Simulation summary

HSE06 gives SrLaZnRuO6 (Pc) a spin-alignment-induced bandgap narrowing in HSE06 of 0.24 eV and a FM-state bandgap (HSE06) of 2.37 eV.

r2SCAN predicts that Sr4Mg3Zn (P4/mmm) has a free-carrier plasma frequency of 4.15 eV, an rms Fermi velocity ⟨v_F²⟩^(1/2) of 5.39 ×10⁵ m/s, a ρ·λ of 16.9 ×10⁻¹⁶ Ω m², a lowest free-carrier plasma energy of 4.15 eV, a maximum plasma energy ħω_p of 4.16 eV and a resistivity scaling figure of merit ρλ for the best axis of 16.6 ×10⁻¹⁶ Ω m².

r2SCAN gives Sr2Ag4Sn3Bi (P-4m2) a free-carrier plasma frequency of 4.04 eV, an rms Fermi velocity ⟨v_F²⟩^(1/2) of 6.44 ×10⁵ m/s, a ρ·λ of 20.5 ×10⁻¹⁶ Ω m², a lowest free-carrier plasma energy of 3.69 eV, a maximum plasma energy ħω_p of 4.20 eV and a resistivity scaling figure of merit ρλ for the best axis of 18.5 ×10⁻¹⁶ Ω m².

r2SCAN predicts that TaRu3Al2 (P4/mmm) has an avg. Bader vol. (Ta) of 12.2 Å3, an avg. Bader vol. (Ru) of 20.5 Å3 and an avg. Bader vol. (Al) of 5.6 Å3.

r²SCAN+rVV10 gives KYBeTe3 (Cmcm) an energy above the convex hull of 55 meV per atom, a cohesive energy of the solid of 3.99 eV/atom, a mass per unit volume of 4.57 g/cm^3 and a formation energy per atom including spin-orbit coupling of -1.200 eV/atom.

PBEsol gives the (001) face of Pd8InGa2 (Immm) (slab thickness = 6.1 Å) an E_surf of 1.69 J m-2.

r2SCAN predicts that Ra2AmF8 (C2/m) has a m*_DOS (electrons) of 17 m_0, a 300 K effective density of conduction-band states NC of 1.8e+21 cm⁻³, an energy of the next same-spin conduction band above the lowest conduction band of 0.13 eV, a separation between the spin-up and spin-down conduction band minima of 1.91 eV, an effective mass (holes) of 6.3 m_0 and a hole density-of-states effective mass of 8.6 m_0.

r2SCAN predicts that Li10N3Br (P-6m2) has a n (E ⊥ c) of 2.127 and a refractive index for light polarized along the c axis of 2.101.

r²SCAN+rVV10 gives a random alloy of As1.267Sb0.733Te3 (R-3m) an E_mix of 8.5 meV per atom, an enthalpic interaction parameter of 0.091 eV per shared site, a mass per unit volume of 6.22 g/cm^3 and a departure of the cell volume from Vegard's law (positive if larger) of 1.0 %.

PBEsol against the same mixture relaxed again predicts that olivine-type Mg2SiSe4 (compare: mixture) has a PBEsol energy relative to the mixture of competing phases of -42 meV per atom.

r2SCAN predicts that NiAu2Ga2 (P21/m) has a density of states at the Fermi energy of 0.35 per eV per atom.

r2SCAN predicts that NaCuZrSeS2 (Cmcm) has a mh* (∥ a) of 0.23 m_0 and a mh* (∥ c) of 0.73 m_0.

r²SCAN+rVV10 gives rhombohedral Y2C(10-14) deposited on hexagonal Ru7B3(10-10), fit 2 an interface separation energy of 3.86 J m-2, a minimum atom–atom distance between film and substrate of 1.57 angstrom and a contact potential difference Φ(film) − Φ(substrate) of -2.01 eV.

r2SCAN predicts that C14 HoOs2 has a density of states at the Fermi energy of 1.01 per eV per atom.

r2SCAN predicts that MgMnIr4Ga2 (P4/mmm) has a free-carrier plasma frequency of 4.16 eV, an rms Fermi velocity ⟨v_F²⟩^(1/2) of 4.95 ×10⁵ m/s, a ρ·λ of 15.1 ×10⁻¹⁶ Ω m², a lowest free-carrier plasma energy of 4.04 eV, a maximum plasma energy ħω_p of 4.22 eV and a resistivity scaling figure of merit ρλ for the best axis of 15.0 ×10⁻¹⁶ Ω m².

r2SCAN predicts that CaIrGe2Si (I4mm) has a density of states at the Fermi energy of 0.34 per eV per atom.

r2SCAN predicts that Mn5Sn7 (I4mm) has a net spin moment of 0.91 μ_B/atom.

PET-OMAD-S (machine-learned potential) predicts that Sb2InSn (P4/mmm) (under biaxial strain of -3% in the (001) plane) has a volume per atom of 26.4 Å3/atom.

r²SCAN shifted to the HSE06 gap gives chalcopyrite MgSiP2 (I-42d) a n(0) of 2.77, a high-frequency dielectric constant ε∞ of 7.66, a refractive index n (λ = 589 nm) of 3.01, a long-wavelength Δn of 0.024, a Δn at 589 nm of 0.049 and a direct optical absorption onset E_onset at 1 μm⁻¹ of 2.84 eV. When it is measured, the electronic permittivity is 7.423 (single crystal, in the basal plane, ellipsometry).

r²SCAN shifted to the HSE06 gap predicts that NdGeBO5 (P2_1/c) has a real part of the refractive index for E ∥ b at 589 nm of 1.80, a n (λ = 589 nm, E nearly ⊥ bc) of 1.81 and a refractive index (589 nm, 6° from c) of 1.82.

HSE06+SOC predicts that holes in Ca3GeN3 (R-3) has a largest ratio of power factor to scattering time at 300 K of 13 ×10¹⁰ W/(m K² s), a largest ratio of power factor to scattering time at 600 K of 27 ×10¹⁰ W/(m K² s) and a largest ratio of power factor to scattering time at 900 K of 33 ×10¹⁰ W/(m K² s).

r²SCAN+rVV10 predicts that Tl2PmYSe4 (P2/m) has a mh* (⊥ ab plane) of 0.17 m_0, a hole effective mass along [010] of 0.41 m_0 and a mh* (∥ a) of 0.41 m_0.

revTPSS gives rock-salt titanium carbide (Fm-3m) a volume per atom of 10.1 Å3/atom. In the lab, TiC (Fm-3m) shows a volume of 10.13 Å³/atom (diffraction).

PBEsol gives LiYSe2 (R-3m) a minimum optical phonon frequency ω_min at the Γ point (imaginary modes negative) of 131.0 cm-1 and a c-axis κ_lat at 300 K of 1.217 W/m-K.

r2SCAN predicts that La3NiZn (C2/m) has a small-sphere absorption in water over the 400–700 nm range of 15 μm²/μm³ and a small-sphere absorption in water over the 700–1350 nm range of 3.8 μm²/μm³.

r2SCAN predicts that powellite (calcium molybdate) (remark: the highest of several in any direction) has a long-wavelength LO phonon frequency ωLO of 917 cm-1.

r²SCAN+rVV10 predicts that CsY(SeO3)Cl2 (P2_1/c) has a Pugh ratio (K/G) of 2.01, a longitudinal acoustic velocity of 3.54 km s⁻¹, a shear wave velocity of 1.93 km s⁻¹, an average acoustic velocity of 2.16 km s⁻¹, a Debye temperature of 221 K and a minimal lattice thermal conductivity (k_min) of 0.49 W/m-K.

r2SCAN gives NaC2O3N2H3 (P2_1/m) a dE_g/dP of -43.2 meV/GPa, a calculated dE_g/d ln V of 1.05 eV, a calculated aV (lowest direct gap) of 1.05 eV and an incompressibility K of 24.3 GPa.

PBEsol+DMFT at 600 K with a fixed double counting predicts that Sr3Fe2B4C4AsP (Pcca) has a proportion of states on the magnetic ions at the poorer edge of the DMFT band gap, defined as 0 if the gap is absent or set by a broad band of 0.00 %.

r2SCAN predicts that Cu8Al2Ge (C2/m) has a 3d-projected electron count per Cu site in the occupied bands of 9.7, an occupied Cu 3d band center relative to the Fermi level of -3.59 eV, a 3p-projected electron count per Al site in the occupied bands of 2.7, an occupied Al 3p band center relative to the Fermi level of -4.30 eV, a 4s-projected electron count per Ge site in the occupied bands of 1.6 and an occupied Ge 4s band center relative to the Fermi level of -9.22 eV.

AM05+SOC gives D022 VPd3 (I4/mmm) (-2% biaxial strain in the (001) plane) a DOS within ~0.2 eV of EF of 0.859 states/eV per atom, a maximum spin magnetic moment on a single atom of 0.410 μ_B and a maximum absolute local orbital moment of 0.005 μ_B.

r2SCAN gives BaSrTi2O6 (P4/mmm) a barium electric field gradient (Vzz) of 0.92 ×10²¹ V/m², an asymmetry parameter of the electric field gradient at Ba of 0.00, a size of the Ba NMR quadrupolar coupling CQ of 5.26 MHz, a highest nuclear quadrupole resonance frequency of barium of 2.63 MHz, a strontium electric field gradient (Vzz) of -0.43 ×10²¹ V/m² and an asymmetry parameter of the electric field gradient at Sr of 0.00.